Computed values

Ba$_{2}$GeTe$_{2}$F$_{2}$ (P$\bar{4}$m2)
functional: HSE06
cell length a: 4.474 Å
lattice constant c: 10.30 Å
ρ$_{calc}$: 5.160 g/cc
avg. NN distance r$_{NN}$: 2.776 Å

KRbU$_{2}$O$_{6}$ (Fm$\bar{3}$m), uniaxial strain ε = +1% along [111]
functional: PBEsol
cell length a: 8.603 Å
ρ$_{calc}$: 7.267 g/cc
avg. NN distance r$_{NN}$: 2.326 Å
minimum distance from Rb to its nearest neighbors: 3.028 Å
longest center-to-vertex distance in the Rb coordination polyhedron: 3.055 Å
average lateral strain: -0.336 %

dolomite CaMg(CO3)2 (R-3)
functional: PBE
cell length a: 4.856 Å
lattice constant c: 16.222 Å
expt.: a = 4.799, c = 15.986 Å (dolomite, partly cation-disordered by heat treatment at 1200 C)

Ti$_{5}$NbCN$_{5}$ (P3m1)
functional: r2SCAN
cell length a: 3.016 Å
lattice constant c: 14.92 Å
ρ$_{calc}$: 5.852 g/cc
avg. NN distance r$_{NN}$: 2.123 Å

HgZnSeTe (P3m1)
functional: r2SCAN
cell length a: 4.323 Å
lattice constant c: 14.35 Å
ρ$_{calc}$: 6.756 g/cc
avg. NN distance r$_{NN}$: 2.631 Å
shortest nearest-neighbor distance: 2.585 Å

Pt5S8Se2 (P-3m1), at 0.5 GPa
functional: HSE06+D3
cell length a: 3.565 Å
lattice constant c: 25.43 Å
ρ$_{calc}$: 8.244 g/cc
avg. NN distance r$_{NN}$: 2.394 Å
minimum distance from Pt to its nearest neighbors: 2.376 Å
longest center-to-vertex distance in the Pt coordination polyhedron: 2.467 Å

3C-aluminium nitride, Li$_{Al}$, 1-in-27 replacement
functional: r2SCAN
cell length a: 4.379 Å
mean dopant–neighbour distance over the 4 closest atoms: 2.054 Å
volumetric strain based on volume per atom: 0.645 %

NiAs-type AlP (P63/mmc), Nb substituting for Al, 1 in 24
functional: r2SCAN
cell length a: 3.597 Å
lattice constant c: 5.744 Å
mean dopant–neighbour distance over the 6 closest atoms: 2.556 Å
volumetric strain based on volume per atom: 0.623 %

10H-carborundum (P3m1)
functional: HSE06
cell length a: 3.071 Å
lattice constant c: 25.12 Å
ρ$_{calc}$: 3.244 g/cc
avg. NN distance r$_{NN}$: 1.880 Å
expt.: a = 3.08, c = 25.18 Å (10H); SiC (4-layer polytype, P63mc): density = 3.2 g/cm³ (ceramic, sintered, mixed 4H/6H, powder with 1.69 wt% O)

TiPd2 (I4/mmm), Cd substituting for Ti, 1 in 9
functional: r2SCAN
cell length a: 3.245 Å
lattice constant c: 8.748 Å
mean dopant–neighbour distance over the 14 closest atoms: 2.922 Å
volumetric strain based on volume per atom: 0.853 %

CoPd$_{2}$Zn (P4mm)
functional: PBEsol
cell length a: 2.733 Å
lattice constant c: 7.045 Å
ρ$_{calc}$: 10.64 g/cc
avg. NN distance r$_{NN}$: 2.552 Å
minimum distance from Pd to its nearest neighbors: 2.542 Å
longest center-to-vertex distance in the Pd coordination polyhedron: 2.790 Å

CsNO3 (Pmmn)
functional: r2SCAN
cell length a: 5.590 Å
b: 6.172 Å
lattice constant c: 5.086 Å
ρ$_{calc}$: 3.688 g/cc
avg. NN distance r$_{NN}$: 1.638 Å
minimum distance from N to its nearest neighbors: 1.254 Å
expt.: CsNO3 (P31): density = 3.7 g/cm³ (298 K)

yttrium monoaluminate (Pnma)
functional: BLYP
cell length a: 5.436 Å
b: 7.497 Å
lattice constant c: 5.254 Å
expt.: a = 5.33, b = 7.37, c = 5.18 Å (on the paper's own axes)

PbCdSe$_{2}$ (P6$_{3}$mc), uniaxial strain ε = -1.5% along [11$\bar{2}$0]
functional: r2SCAN
cell length a: 4.258 Å
lattice constant c: 15.67 Å
ρ$_{calc}$: 6.522 g/cc
avg. NN distance r$_{NN}$: 2.719 Å
minimum distance from Cd to its nearest neighbors: 2.665 Å
longest center-to-vertex distance in the Cd coordination polyhedron: 2.671 Å

Fe$_{14}$CoNi (I4/mmm), (001) in-plane biaxial strain of +2%
functional: PBEsol
cell length a: 5.710 Å
lattice constant c: 10.99 Å
ρ$_{calc}$: 8.334 g/cc
avg. NN distance r$_{NN}$: 2.436 Å
minimum distance from Ni to its nearest neighbors: 2.457 Å
longest center-to-vertex distance in the Ni coordination polyhedron: 2.457 Å

Zr6FeAs2 (P-62m), P substituting for As, 1 in 6
functional: r2SCAN
cell length a: 7.499 Å
lattice constant c: 3.551 Å
mean dopant–neighbour distance over the 9 closest atoms: 2.841 Å
volumetric strain based on volume per atom: -0.706 %